{"compound": "β-beryllium monoxide", "system": "F atom occupying an O lattice site", "method": "r²SCAN with HSE06 band edges", "E(+/−) - E_VBM [eV]": 7.43, "E_CBM - E(+/−) [eV]": 1.70}
{"compound": "BeTe₄Zn₃ (1 0 2) surface", "space_group": "I4̄2m", "system": "Te termination above Zn₃BeTe₂", "method": "r²SCAN+rVV10", "specific surface energy [J m⁻²]": 0.47}
{"compound": "Cu₂MgS₂Se₂Si", "space_group": "Fmm2", "system": "N atom occupying a S lattice site, defect formation energy minimized over growth conditions", "method": "r²SCAN with HSE06 band edges", "defect formation energy at the valence band maximum (q = 0) [eV]": 3.01, "defect formation energy at the valence band maximum (q = -1) [eV]": 3.15}
{"compound": "C₃V₄", "space_group": "R3̄m", "method": "DFT-r2SCAN", "mean atomic volume [Å^3/atom]": 9.7}
{"compound": "Ru", "space_group": "Pm-3n", "method": "DFT-r2SCAN", "mean atomic volume [Å^3/atom]": 13.9, "experiment": "Ru (P63/mmc): volume = 13.57 Å³/atom (diffraction)"}
{"compound": "BaIn₂Mg", "space_group": "Fm3̄m", "method": "SevenNet-0 (machine-learned potential)", "wavenumber of the lowest-lying optical phonon at the Brillouin zone centre (negative if imaginary) [1/cm]": 57.12}
{"compound": "MoO₆PSi", "space_group": "P2₁/c", "system": "neutral Mo vacancy, at the Mo-rich extreme", "method": "r²SCAN+U+rVV10", "energy of formation [eV]": 5.90}
{"compound": "HfPu₃Rb₄S₈", "space_group": "R3̄m", "method": "r²SCAN+rVV10", "plasma frequency [eV]": 0.58, "rms electron group velocity at EF [×10⁵ m/s]": 0.78, "λ × ρ0 [×10⁻¹⁶ Ω m²]": 153, "lowest free-carrier plasma energy [eV]": 0.41, "max. plasma freq. [eV]": 0.65, "ρ × λ (best axis) [×10⁻¹⁶ Ω m²]": 121}
{"compound": "CrO₆PdTi", "space_group": "P4₂nm", "system": "absolute temperature 600 K", "method": "DFT-r2SCAN", "phonon frequency at which cumulative κ_lat reaches 50% of the total [1/cm]": 88, "phonon frequency at which cumulative κ_lat reaches 90% of the total [1/cm]": 284}
{"compound": "Ce₂MnN₃", "space_group": "Immm", "method": "DFT-r2SCAN", "rms displacement of N along the a axis at 298 K [Å]": 0.088, "square root of the b-axis mean-square displacement of N at 298 K [Å]": 0.070, "square root of the c-axis mean-square displacement (MSD) of N at 298 K [Å]": 0.069}
{"compound": "Ca3Mn2O7", "space_group": "Cmc21", "method": "r²SCAN+U", "Mn 3d PDOS per atom integrated over occupied states": 4.8, "mean energy of the filled manganese 3d states measured from the valence band edge [eV]": -3.80, "O 2p PDOS per atom integrated over occupied states": 5.1, "mean energy of the filled oxygen 2p states measured from the valence band edge [eV]": -2.06}
{"compound": "rock-salt lanthanum monoantimonide", "method": "PBEsol + SOC", "energy of the highest-frequency phonon mode [meV]": 19}